Calculations on Rb₂K₃S₃ in I4/m with DFT-HSE06 yield a calculated minimum direct band gap of 2.79 eV and a calculated E_g (with SOC) of 2.68 eV.
Calculations on weberite-type La₃TaO₇ with DFT-HSE06 yield a calculated minimum direct band gap of 5.21 eV, a calculated E_g (with SOC) of 5.07 eV, a mass density of 7.16 g cm⁻³ and an energy above the lowest-energy combination of other phases of -44 meV atom⁻¹. Experimentally, it has a band gap of 4.6 eV (orthorhombic weberite).
With GW (G0W0@r²SCAN), we obtain for half-Heusler VRuSb a calculated minimum direct band gap of 1.33 eV, a Z_VBM of 0.72, a Z_CBM of 0.67 and a calculated spin-orbit-corrected direct band-gap energy of 1.23 eV.
Calculations on NH₄IO₄ in I4₁/a with HSE06+D3 yield a calculated minimum direct band gap of 4.73 eV, a calculated E_g (with SOC) of 4.72 eV, a mass density of 3.12 g cm⁻³ and an energy above the lowest-energy combination of other phases of 346 meV atom⁻¹. In the lab, NH4IO4 (I41/a) shows a density of 3.06 g/cm³.
With DFT-HSE06, we obtain for Dy3NS3 in Pnma (remark: 4f levels left out) a calculated minimum direct band gap of 2.27 eV.
Calculations on Sr₂ScBi₂ in Ibam with DFT-HSE06 yield a calculated minimum direct band gap of 0.84 eV and a calculated E_g (with SOC) of 0.53 eV.
With DFT-HSE06, we obtain for Mn₂SnO₆ in P4₂/mnm a calculated minimum direct band gap of 2.25 eV.
Calculations on CsSbS₆ in P2₁/c with DFT-HSE06 yield a calculated minimum direct band gap of 2.38 eV, a calculated E_g (with SOC) of 2.30 eV and a calculated spin-orbit-corrected direct band-gap energy of 2.36 eV. In experiments on it, the optical gap is 2.25 eV (at an unstated temperature) and the band gap is 2.25 eV (experimental gap quoted from McCarthy and Kanatzidis).
With DFT-HSE06, we obtain for Li₂Al₂SeS₃ in C2 a calculated minimum direct band gap of 4.36 eV and a calculated E_g (with SOC) of 4.33 eV.
With DFT-HSE06, we obtain for Cs₃Bi₂F₉ in P321 a calculated minimum direct band gap of 5.95 eV, a calculated E_g (with SOC) of 4.70 eV and a calculated spin-orbit-corrected direct band-gap energy of 4.77 eV.
Calculations on CdGa₄As₄Se in R3m with DFT-HSE06 yield a calculated minimum direct band gap of 1.12 eV, a calculated E_g (with SOC) of 1.00 eV and a calculated spin-orbit-corrected direct band-gap energy of 1.00 eV.
With DFT-HSE06, we obtain for RhTeAt in C2/m a calculated minimum direct band gap of 0.79 eV and a calculated E_g (with SOC) of 0.00 eV.
With DFT-HSE06, we obtain for AuScO₂ in P6₃/mmc a calculated minimum direct band gap of 3.01 eV, a calculated E_g (with SOC) of 2.75 eV and a calculated spin-orbit-corrected direct band-gap energy of 2.75 eV.
With DFT-HSE06, we obtain for Mn₂VO₄(OH) in Pnma a calculated minimum direct band gap of 2.84 eV.
With DFT-HSE06, we obtain for BaCaCoF₆ in P3̄1c a calculated minimum direct band gap of 5.23 eV.
With DFT-HSE06, we obtain for MgSb₂S₄ in C2/m a calculated minimum direct band gap of 2.47 eV.
With DFT-HSE06, we obtain for Sr₃In₂(SeO₃)₆ in R3̄c a calculated minimum direct band gap of 5.38 eV and a calculated E_g (with SOC) of 5.33 eV.
Calculations on Mg2InNpO6 in R3 with DFT-HSE06 yield a calculated minimum direct band gap of 3.11 eV.
With DFT-HSE06, we obtain for Cs₄PbO₄ in P2₁/c a calculated minimum direct band gap of 3.38 eV, a calculated E_g (with SOC) of 3.39 eV and a calculated spin-orbit-corrected direct band-gap energy of 3.39 eV.
With DFT-HSE06, we obtain for Ga₂SnO₄ in Ama2 a calculated minimum direct band gap of 4.22 eV.
With GW (G0W0@r²SCAN), we obtain for half-Heusler ZrCoBi a calculated minimum direct band gap of 1.71 eV, a Z_VBM of 0.68, a Z_CBM of 0.70, a calculated E_g (with SOC) of 1.08 eV and a calculated spin-orbit-corrected direct band-gap energy of 1.63 eV.
With GW (G0W0@r²SCAN), we obtain for As₂Se₃ in C2/m a calculated minimum direct band gap of 1.10 eV, a Z_VBM of 0.75, a Z_CBM of 0.76, a calculated E_g (with SOC) of 1.05 eV and a calculated spin-orbit-corrected direct band-gap energy of 1.08 eV. As measured, As2Se3 (amorphous) has an optical gap of 1.76 eV (300 K, liquid quenched). As measured, As2Se3 (phase not stated) has a smallest direct gap of 2.0 eV (single crystal, 300 K, optical absorption).
Calculations on Sr3Cu2Sc2O5S2 in I4/mmm with DFT-r2SCAN yield a calculated minimum direct band gap of 2.26 eV. Experiment gives it an optical gap of 3.1 eV (polycrystal, direct, bulk sample).
Calculations on Ca₂FeNiH₆ in Fm3̄m with DFT-HSE06 yield a calculated minimum direct band gap of 1.58 eV.